rVV10 predicts that Nb2CoIr [P4/mmm] has a mean atomic volume of 15.7 Å³ per atom.
MACE-MPA-0 (machine-learned potential) gives Sc2O2S [Immm] a mean atomic volume of 16.0 Å³ per atom. When Sc2O2S (P63/mmc) is measured, the volume is 13.43 Å³/atom (diffraction).
r²SCAN predicts that FeP3 [P-1] has a pressure derivative of the band gap of 7.0 meV/GPa, a calculated change in band gap per unit volumetric strain of -1.07 eV, a calculated dE_g^dir/d ln V of -1.26 eV and a bulk modulus of 152 GPa.
r2SCAN+rVV10 gives Sr3CaPt [C2/c] a number of electrons in occupied 5d states per Pt atom of 9.6 and an occupied Pt 5d band centre relative to E_F of -3.13 eV.
r²SCAN gives Sn6SiO8 [F-43m] a non-SOC r2SCAN band gap of 1.76 eV.
r²SCAN predicts that the (012) face of Y3Co3Ga8 [Immm] has an E_vac − E_F of 3.67 eV.
PBEsol gives LaPbSbO6 [P312] an electron effective mass m* of 0.49 m_e.
r²SCAN gives Ca2RhPtN [P4/mmm] a Ca-3d N(E_F) per eV per Ca atom of 0.17, a Rh-4d N(E_F) per eV per Rh atom of 0.74, a Pt-5d N(E_F) per eV per Pt atom of 0.41 and a N-2p N(E_F) per eV per N atom of 0.32.
HSE06 gives ScHgZnAl [F-43m] (constrained to the ScAgZnAl lattice) a softest optical mode frequency at q = 0 (negative if unstable) of 121.0 cm-1.
r2SCAN+rVV10 shifted to the HSE06 gap predicts that RbTlCaCl6 [P312] has a direct absorption onset at α = 1 μm⁻¹ of 3.89 eV, a calculated optical absorption onset relative to E_g of 0.14 eV, a direct absorption onset at α = 10 μm⁻¹ of 4.09 eV, a direct absorption coefficient at 589 nm of 0.00 per μm and an ideal solar conversion efficiency of a 0.5 micron thick PV cell without phonon-assisted absorption of 0.2 %.
optB88-vdW gives K2BaIrO4 [I-4m2] (remark: doubtful: it includes the strain energy of another functional's geometry) an enthalpy of formation of -1.92 eV per atom.
r²SCAN predicts that Sr2RuFeO6 [C2/m] (+1% strain applied along the [100] axis) has a largest atomic spin magnetic moment of 3.994 Bohr magnetons, a strain energy of 0.877 meV per atom and a longitudinal stress in uniaxial tension (+) or compression (−) of 2.340 GPa.
r²SCAN predicts that Sm2Rh3Ge5 [Ibam] has a minimum rhodium–germanium bond distance d_min of 2.39 Å and a minimum samarium–germanium bond distance d_min of 2.99 Å.
r²SCAN predicts that a (100) film of PdAu4In (≈9-Å-thick layer with the outermost Au substituted by Cu, indices in the ordered crystal's lattice basis) has an E_vac − E_F of 4.53 eV.
HSE06 predicts that LiBrF6 [R-3m] (remark: doubtful: two programs disagree under PBEsol) has an average nearest-neighbor distance at the 12-coordinate Li site of 3.022 Å.
r²SCAN gives Ru in an interstitial position (Ru(i)) in InGaZnO glass (atomic ratio In:Ga:Zn:O = 14.3:14.3:14.3:57.1) (site-averaged) (remark: the same calculation in HSE06 failed its lab check; a learned potential made the glass) a trap level E_t − E_v (2+/3+) of 1.20 eV and a trap level E_t − E_v (+/2+) of 2.14 eV.
r²SCAN predicts that CaMg3 [Fm-3m] has a density of 1.81 g/cc, a decomposition energy (negative if stable) of 44 meV per atom, a cohesive energy of 1.86 eV per atom and an electronic density of states at the Fermi level N(E_F) of 0.46 per eV per atom.
r2SCAN+rVV10 shifted to the HSE06 gap gives CsRbY2S4 [P-6m2] a n_o(589 nm) of 2.26 and a refractive index along the c axis at 589 nm of 2.19.
HSE06+SOC gives electrons in ordered Ba0.25Sr0.75O [Cmmm] a Seebeck coefficient S at T = 900 K and doping concentration 1e+18 cm⁻³ of -652 uV/K, a Seebeck coefficient S at T = 900 K and doping concentration 1e+19 cm⁻³ of -454 uV/K, a Seebeck coefficient S at T = 900 K and doping concentration 1e+20 cm⁻³ of -263 uV/K and a Seebeck coefficient S at T = 900 K and doping concentration 1e+21 cm⁻³ of -102 uV/K.
r2SCAN+rVV10 gives silicon calcium aluminum sodium oxide glass (Ca/(Si+Ca+Al+Na) = 0.2, Al/(Si+Ca+Al+Na) = 0.1, Na/(Si+Ca+Al+Na) = 0.09) (remark: a learned potential made the glass) a density of 2.623 g/cc, an elastic modulus (E) of 71.907 GPa, a cation coordination number (mean) of 4.602, an average distance between bonded atoms of 1.941 Å and a formation energy per atom (E_form) of -3.052 eV per atom.
r2SCAN+U predicts that Ti5V2O13 [P-1] has a modulus of rigidity of 105 GPa and an elastic modulus (E) of 270 GPa.
r2SCAN+U+rVV10 predicts that Rb3HgMn2Br9 [P-3m1] has a T_N of 34 K, a mean-field ordering temperature of 82 K and a Curie–Weiss θ of -172 K.
r²SCAN gives Ag2SeF6 [C2/m] a percentage change in lattice constant a for a volume change of 1% of 0.49, a percentage b-axis strain at 1% volumetric strain of 0.29 and a per cent change in c-axis length for a unit-cell volume change of 1 per cent of 0.58.
rev-vdW-DF2 gives ZrTeS [P-3m1] a mean atomic volume of 25.8 Å³ per atom.
r2SCAN+SOC predicts that InSbS [Cm] (remark: The undoped crystal's own electrons and holes change the coefficient by 10 μV/K or more up to 10¹⁸ per cm³ at 900 K, and the second set's often at heavier doping and lower temperature too. Those values hang on the gap, and on giving electrons and holes the same relaxation time. r2SCAN usually makes a gap too narrow. HSE06 gives these bands a gap of 1.22 eV) has a ratio of electrical conductivity to relaxation time along the highest-conductivity axis at 600 K without doping of 0.00081 ×10¹⁸ per Ω m s, a ratio of electrical conductivity to relaxation time along the highest-conductivity axis at 900 K without doping of 0.030 ×10¹⁸ per Ω m s, an undoped σ/τ along the second-best conducting axis at 600 K of 0.00075 ×10¹⁸ per Ω m s, an undoped σ/τ along the second-best conducting axis at 900 K of 0.028 ×10¹⁸ per Ω m s, a lowest principal conductivity over scattering time at 600 K without doping of 0.00046 ×10¹⁸ per Ω m s and a lowest principal conductivity over scattering time at 900 K without doping of 0.018 ×10¹⁸ per Ω m s.
r2SCAN+rVV10 predicts that the (010) face of Li2BeSnTe4 [Pc] has a VBM depth below vacuum of 5.80 eV.
r²SCAN predicts that NaAg3S2 [Fd-3m] has a bulk modulus K of 35 GPa.
r²SCAN predicts that Ag3TeF8 [C222] has a minimum tellurium–fluorine bond distance d_min of 2.07 Å and a minimum silver–fluorine bond distance d_min of 2.11 Å.
r²SCAN gives Ti3TaIr12 [P4/mmm] a mean atomic volume of 14.4 Å³ per atom.
r²SCAN predicts that Ca2AuPd [Fm-3m] has a mean atomic volume of 22.5 Å³ per atom.
r²SCAN predicts that Hf5ZrIn6 [Immm] has a maximum ρλ over the transport axes of 16.8 ×10⁻¹⁶ Ω m².
r²SCAN gives LaZr2Si4 [Immm] a real dielectric function ε_1(633 nm) of -3.4 and an imaginary relative permittivity (2nk) at 633 nm of 24.